Task: estimate the DFT-r2SCAN result for orthorhombic Sc$_2$Pt$_5$Si$_3$ (Cmc2$_1$, No. 36).
Answer: calculated band gap with spin-orbit coupling 0.00 eV

Task: estimate the r2SCAN+rVV10 result for AgPb2NpS5 (Cmc21).
Answer: mean Bader charge (Ag) 0.40 e, mean Bader charge (Pb) 1.11 e, mean Bader charge (Np) 1.99 e and mean Bader charge (S) -0.92 e

Measurements on RhO2 (P42/mnm) find a formation enthalpy of -245 kJ/mol (extrapolated from measurements at 850 to 1,050 K, at 298 K, from a solid-state electrochemical cell's emf).
Q: What does DFT-r2SCAN give for pyrite-type RhO$_2$?
A: The formation energy is -0.9 eV per atom.

Q: What does r2SCAN+rVV10 give for rhombohedral Cs$_2$LiInBr$_6$ (R$\bar{3}$m, No. 166)?
A: The energy above hull is 6 meV/atom, the cohesive energy is 3.11 eV/atom and the density is 4.50 g/cm³.

Task: estimate the r2SCAN with HSE06 band edges result for an O-on-N antisite in triclinic SrWON$_2$ (P1, No. 1) (site 1a at 0.51 1.01 0.51, in equilibrium with the phases into which the crystal would decompose).
Answer: formation energy with Fermi level in mid gap -0.33 eV

Task: estimate the DFT-r2SCAN result for triclinic RhPd$_3$Pt$_8$ (P1, No. 1).
Answer: formation energy 0.0 eV per atom

Task: estimate the DFT-HSE06 result for a Ni substitutional on Pt in trigonal YPt$_2$B (P3$_2$12, No. 153) (1 in 18).
Answer: calculated gap between filled and empty levels 0.000 eV

Task: estimate the DFT-r2SCAN result for In3AuP4 (I-42m).
Answer: volume 25 Å³ per atom